First-principles data

Ba6AuIn2N (P21/c) by DFT-r2SCAN => In atomic magnetic moment μ(In) 0.36 μ_B
Gd2Mo2O7 (I4_1/a, tetragonal) by r2SCAN+U => Gd atomic magnetic moment μ(Gd) 6.85 μ_B, Mo atomic magnetic moment μ(Mo) 1.16 μ_B; vs expt.: Gd2Mo2O7 (Fd-3m): ordered moment = 5.7 μB (for Gd, 1.7 K, neutron powder diffraction); Gd2Mo2O7 (pyrochlore, Fd-3m): ordered moment = 1 μB (for Mo, saturation value, neutron diffraction)
Ba8CaAu4 (C2/m, monoclinic) by DFT-r2SCAN => Ca atomic magnetic moment μ(Ca) 0.13 μ_B
MnCuZnGa (F-43m, cubic) by DFT-r2SCAN => Mn atomic magnetic moment μ(Mn) 3.65 μ_B, Zn atomic magnetic moment μ(Zn) -0.03 μ_B, Ga atomic magnetic moment μ(Ga) -0.07 μ_B
CrNpOS2 (C2/m) by DFT-r2SCAN => Np atomic magnetic moment μ(Np) 3.27 μ_B, O atomic magnetic moment μ(O) -0.05 μ_B
CsTl2NpBr8 (P2/m, monoclinic) by r2SCAN+U => Tl atomic magnetic moment μ(Tl) -0.11 μ_B, Np atomic magnetic moment μ(Np) 2.97 μ_B
RaZnAm2S5 (I4/mcm) by DFT-r2SCAN => Am atomic magnetic moment μ(Am) 5.89 μ_B
Cs3InPu2Br9 (C2/m) by r2SCAN+rVV10 => Pu atomic magnetic moment μ(Pu) 5.15 μ_B